| Formula | Space group | Case | Functional | Remark | Highest optical phonon frequency at Γ [cm⁻¹] | experiment |
|---|---|---|---|---|---|---|
| orthorhombic Al2Se2Te | Immm | - | PET-OMAD-S (machine-learned potential) | without LO-TO splitting | 318 | - |
| orthorhombic BaBe2B2O6 | Fddd | - | DFT (r2SCAN) | without LO-TO splitting | 1399 | - |
| rhombohedral RhAg2RbF6 | R-3 | under biaxial strain of -0.8% in the (11-20) plane | DFT (PBEsol) | without LO-TO splitting | 504 | - |
| orthorhombic indium(III) arsenate | Cmcm | - | DFT (r2SCAN) | without LO-TO splitting | 904 | - |
| rhombohedral Al3O3N | R-3m | - | DFT (r2SCAN) | without LO-TO splitting | 882 | - |
| monoclinic Al8CdCaO14 | C2 | +1.5% strain along the [010] axis, no transverse cell relaxation | DFT (PBEsol) | without LO-TO splitting | 889 | - |
| triclinic In2Si2S3O3 | P1 | - | PET-MAD-S 1.6 (machine-learned potential) | without LO-TO splitting | 842 | - |
| orthorhombic HfK2Cs2Se4 | C222 | - | DFT (PBEsol) | without LO-TO splitting | 240 | - |
| monoclinic ordered MgTe0.5Se0.5 | Cm | - | r2SCAN+rVV10 | without LO-TO splitting | 302 | - |
| monoclinic Nd2PbSi2Se8 | C2/c | - | r2SCAN+rVV10 | without LO-TO splitting | 441 | - |
| tetragonal Ni2YMg2 | I4/mmm | - | DFT (PBEsol) | without LO-TO splitting | 352 | - |
| cubic tungsten dinitride | Fd-3m | - | DFT (r2SCAN) | without LO-TO splitting | 1251 | - |
| monoclinic NbCrBa2S6 | C2/m | - | DFT (r2SCAN) | without LO-TO splitting | 424 | - |
| orthorhombic ZrCd2O4 | Imma | at the lattice parameters of Mg2ZrO4 | DFT (PBEsol) | without LO-TO splitting | 779 | - |
| tetragonal Mg12Nd | I4/mmm | - | DFT (r2SCAN) | without LO-TO splitting | 338 | - |
| TiNbV4 | F-43m | - | DFT (PBEsol) | without LO-TO splitting | 352 | - |
| Be2SnGeAs4 | I-4 | +2% biaxial strain in the (001) plane | PET-OMat-S (machine-learned potential) | without LO-TO splitting | 519 | - |
| V6CuTeSe | P-6 | - | SevenNet-l3i5 (machine-learned potential) | doubtful: it relaxed to a cell whose proportions differ from the given one's by over 8%; without LO-TO splitting | 300 | - |
| rhombohedral Ta4Ag2O11 | R-3c | - | DFT (r2SCAN) | without LO-TO splitting | 883 | - |
| monoclinic NiZnAgF6 | C2/c | - | r2SCAN+U | without LO-TO splitting | 476 | - |
| rhombohedral ordered Sr0.5Ca0.5F2 | R-3m | - | DFT (r2SCAN) | without LO-TO splitting | 329 | - |
| monoclinic bismuth tribromide | C2/m | under biaxial strain of +0.5% in the (001) plane | rVV10 | without LO-TO splitting | 157 | - |
| tetragonal AlMoW2 | P42/mmc | - | EAM (force field) | without LO-TO splitting | 326 | - |
| hexagonal BiBa | P-6m2 | - | SG4 | without LO-TO splitting | 100 | - |
| tetragonal AlGaMnSe4 | I-4 | - | r2SCAN+rVV10 | without LO-TO splitting | 365 | - |
| monoclinic Cd3PI3 | Pm | - | DFT (PBEsol) | without LO-TO splitting | 343 | - |
| WRu2Zn | Fm-3m | at 10 GPa | PET-MAD-S 1.6 (machine-learned potential) | without LO-TO splitting | 266 | - |
| orthorhombic PdCa2Si | Amm2 | - | DFT (PBEsol) | without LO-TO splitting | 341 | - |
| rhombohedral VSrF6 | R-3m | +2% (11-20) biaxial strain, out-of-plane dimension fixed | DFT (PBEsol) | without LO-TO splitting | 606 | - |
| Ca2Ag2Al | Immm | - | SevenNet-0 (machine-learned potential) | without LO-TO splitting | 221 | - |
| ilmenite-type zinc metastannate | R-3 | - | r2SCANh | without LO-TO splitting | 650 | - |
| B3 aluminum antimonide | - | - | hybrid DFT (HSE06) | without LO-TO splitting | 319 | highest zone-centre phonon 319 cm⁻¹ (infrared reststrahlen reflectivity) |